Simulation summary

We ran HSE06 on hexagonal scandium palladium antimonide (ScPdSb) (P63mc, hexagonal) and found that its calculated fundamental gap including spin–orbit effects is 0.00 eV. As measured, ScPdSb (F-43m) has a band gap of 0.23 eV. We ran r2SCAN on monoclinic magnesium gallium germanide (Mg2GaGe) (P21/m, monoclinic) and found that its ε2 at 0.5 eV excluding the intraband (Drude) term is 10, its ε2 at 0.75 eV excluding the intraband (Drude) term is 7.1, its ε2 at 1 eV excluding the intraband (Drude) term is 6.7, its ε2 at 1.25 eV excluding the intraband (Drude) term is 7.5, its ε2 at 1.5 eV excluding the intraband (Drude) term is 10 and its ε2 at 2 eV excluding the intraband (Drude) term is 18.